First-principles data

compound  symmetry  system  experimental value  method  remark  result
chalcopyrite GaAlN2  -  -  -  r2SCAN  -  electron Fröhlich coupling constant 0.579; electron polaron stabilization energy 58 meV; electron polaron effective mass 0.29 m_0; αh 1.53; polaronic binding energy of a hole 154 meV
TiCo3H  Pm-3m, cubic  -  -  r2SCAN  -  interband ε2 at 3 eV 27; interband ε2 at 5 eV 6.2
Cm2Zr2O7  Fd-3m, cubic  -  -  r2SCAN  -  B0 175 GPa
Ba2ThCd2Sb4  C2/m, monoclinic  -  -  r²SCAN+rVV10  -  Cd–Sb nearest-neighbor distance 2.84 Å; Th–Sb nearest-neighbor distance 3.18 Å; Ba–Sb nearest-neighbor distance 3.56 Å
C8H13N2O5P  Pc, monoclinic  -  -  r²SCAN + spin-orbit coupling  -  SOC-induced valence-band spin splitting 0.00 meV; conduction-electron spin splitting 0.00 meV
Ta3WN4  P-6m2, hexagonal  -  -  PET-MAD-S 1.6 (machine-learned potential)  -  lowest Γ-point phonon frequency excluding acoustic modes (imaginary reported as negative) 89.58 cm^-1
CuGaTe2  P-4m2, tetragonal  temperature: 300  CuGaTe2 (I-42d): thermal conductivity = 7.4 W/(m K) (300 K)  HSE06  -  lattice thermal conductivity along the most conductive direction at 300 K from the Boltzmann transport equation with HSE06 12.61 W/m·K; mean phonon thermal conductivity κph at 300 K for isotopically pure material (Boltzmann transport, HSE06) 11.87 W/m·K; HSE06-BTE ratio of four-phonon to total scattering for heat-conducting modes at T = 300 K 16.3 %; phonon MFP at 50% of cumulative κL at 300 K from the HSE06 Boltzmann transport equation 133.5 nm; κL along a at 300 K (HSE06, BTE) 12.61 W/m·K; b-axis lattice thermal conductivity at 300 K (HSE06, phonon BTE) 12.61 W/m·K
Bi2MnTe4  C2/m, monoclinic  -  -  r²SCAN+rVV10  -  elastic constant C46 0.8 GPa
Li2BeSiSe4  I-4, tetragonal  -  -  r2SCAN  -  calculated Eg (direct) 3.14 eV
CrFeCo6  P-6m2, hexagonal  -  -  r2SCAN  -  slope of ln(magnetic moment) vs. ln(volume) 0.94; bulk modulus under hydrostatic loading 188 GPa
BaPbO3  Imma, orthorhombic  -  -  r²SCAN shifted to the HSE06 gap  -  calculated E_onset − Eg 0.55 eV; direct absorption onset at α = 10 μm⁻¹ 1.49 eV; α_direct at λ = 589 nm 13 per μm; η_max of an ideal 0.5 μm thick solar cell (direct transitions only) 10.1 %
Sb2Se3  Pnma, orthorhombic  -  electronic permittivity = 15.1 (Sb2S3 type, single crystal, along c, 90 K, infrared reflectivity)  r2SCAN  a coarse k-mesh leaves it low  high-frequency permittivity ε∞ 13.4